compound  symmetry  system  measured  method  remark  result
double perovskite Sm2CoMnO6  -  -  -  r2SCAN+U and HSE06  -  electronic permittivity 5.66; ionic permittivity 12.0; refractive index 2.38; birefringence 0.041; reflectance below the gap 0.166; electronic polarisability 16.5 Å³ per formula unit
triclinic FeGe(OH)6  P1, triclinic  -  -  DFT-LDA  in the model cell's axes, which needn't be the real crystal's  elastic constant C11 208 GPa; elastic constant C12 59.3 GPa; elastic constant C13 59.2 GPa; elastic constant C33 233 GPa; elastic constant C44 46.9 GPa; elastic constant C66 56.1 GPa
amorphous InZnAlOx (In:Zn:Al = 56:28:16)  -  -  -  r2SCAN+rVV10  a learned potential made the glass  harmonic heat capacity (100 K) 0.187 J/(g K); harmonic heat capacity (150 K) 0.272 J/(g K); harmonic heat capacity (200 K) 0.337 J/(g K); harmonic heat capacity (250 K) 0.385 J/(g K); harmonic heat capacity (300 K) 0.420 J/(g K); harmonic heat capacity (400 K) 0.464 J/(g K)
orthorhombic K2AgSbS4  Pnn2, orthorhombic  S self-interstitial (S_i), defect formation energy minimized over growth conditions  -  r2SCAN+rVV10 with HSE06 band edges  further charges may be stable  formation energy with Fermi level in mid gap 0.99 eV
monoclinic HfZrTi2Ni4Ge4  Pm, monoclinic  shear strain of +1.12% between the [010] and [001] directions  -  HSE06 hybrid DFT  without LO-TO splitting  top optical phonon 298 cm-1
tetragonal LaMg2AuIn  I4mm, tetragonal  -  -  r2SCAN meta-GGA  -  electrons per atom (filled shells, La 5d) 2.2; band centre from the Fermi level (filled shells, La 5d) -1.78 eV; electrons per atom (filled shells, La 4f) 0.1; band centre from the Fermi level (filled shells, La 4f) -1.26 eV; electrons per atom (filled shells, Au 5d) 9.7; band centre from the Fermi level (filled shells, Au 5d) -4.86 eV
rhombohedral NiScF6  R-3, rhombohedral  -  -  r2SCAN+U  -  Neel temperature 9.7 K; mean field temperature 12 K; Curie Weiss temperature -10 K; magnon bandwidth 2.1 meV; fastest magnon speed 1.3 km/s
rhombohedral PaMnH6  R-3m, rhombohedral  -  -  r2SCAN meta-GGA  -  energy above hull 0.0 meV/atom; cohesive energy 3.22 eV/atom; density 8.65 g/cm³; formation energy with spin-orbit coupling -0.269 eV/atom
rhombohedral In2Ga3P4As  R3m, rhombohedral  -  -  WC  -  theoretical band gap 0.16 eV
Ba3In2Sn2  Immm  -  -  r2SCAN meta-GGA  -  absorption of a small sphere in water (400 to 700 nm) 14 μm²/μm³; absorption of a small sphere in water (700 to 1350 nm) 4.4 μm²/μm³
Nb6FeIr  Pm-3  -  -  r2SCAN meta-GGA  -  shear modulus 90.0 GPa; Young's modulus 235 GPa; Poisson ratio 0.31; density 9.92 g/cm³; hydrostatic bulk modulus 204 GPa; universal anisotropy index 0.65
tetragonal LiNbIrAl  P-42m, tetragonal  -0.8% isotropic strain within the (100) plane  -  PET-MAD-S 1.6 (machine-learned potential)  -  energy relative to the unstrained cell 0.893 meV/atom; mean in-plane stress, positive in tension -1.174 GPa
C20H6F10N2  P-1  -  volume = 11.36 Å³/atom (293 K, diffraction)  r2SCAN+rVV10  -  volume 10.4 Å³/atom
rhombohedral Y2MgSe  R-3m, rhombohedral  -  -  r2SCAN+rVV10  -  states at the Fermi level per eV per atom of its element (Y 4d) 1.04; states at the Fermi level per eV per atom of its element (Se 4p) 0.11
monoclinic Zr3ZnAl3  C2/m, monoclinic  -  -  r2SCAN meta-GGA  -  energy of formation -0.46 eV/atom
monoclinic Sr2In2O2S3  C2/m, monoclinic  -  -  r2SCAN meta-GGA  doubtful  hole mass (harmonic mean over directions) 1.651 m_e
tetragonal MgPd6Te  P4/mmm, tetragonal  -  -  r2SCAN meta-GGA  -  volume 15.8 Å³/atom
monoclinic HfSnSi2O7  C2, monoclinic  In on the Sn site (In_Sn)  -  DD-RSH-CAM  -  transition level above valence band (+1/-1) 2.91 eV; transition level below conduction band (+1/-1) 2.27 eV
LaAc3Al4O12  R-3m  -  -  r2SCAN meta-GGA  -  energy of formation -3.60 eV/atom
tetragonal Ce2Ni3OsSi4  P-4m2, tetragonal  -  -  HSE06 hybrid DFT  -  sizes of the largest moments within atomic spheres (Ce) 0.94 μB
tetragonal ScIrGa5  P4/mmm, tetragonal  -  -  r2SCAN meta-GGA  -  plasma frequency 4.99 eV; rms Fermi velocity 7.31 ×10⁵ m/s; resistivity times mean free path 15.3 ×10⁻¹⁶ Ω m²; lowest plasma frequency 4.21 eV; highest plasma frequency 5.34 eV; resistivity times mean free path along best axis 13.5 ×10⁻¹⁶ Ω m²
rhombohedral CdAlSbTe  R3m, rhombohedral  Cr on the Al site (Cr_Al)  -  r2SCAN+rVV10 with HSE06 band edges  -  zero phonon line (electron capture at charge 0) 0.93 eV; relaxation energy (electron capture at charge 0) 0.14 eV; mean phonon energy (electron capture at charge 0) 23 meV; lower bound on the Huang Rhys factor (electron capture at charge 0) 6.3; classical barrier to nonradiative capture (electron capture at charge 0) 1.08 eV; emission peak if radiative (electron capture at charge 0) 0.79 eV
monoclinic Ba2FeN2  C2/m, monoclinic  -  -  r2SCAN meta-GGA  -  electron density of states mass 0.68 m_e; effective density of conduction states at 300 K 1.4e+19 per cm³; distance to the next conduction band of its spin 1.08 eV; hole mass 1.5 m_e; hole density of states mass 2.4 m_e; effective density of valence states at 300 K 9.6e+19 per cm³
orthorhombic LiVPO4  Cmcm, orthorhombic  calculated at 600 K  -  r2SCAN+U  -  frequency below which heat is carried (50%) 100 cm-1; frequency below which heat is carried (90%) 214 cm-1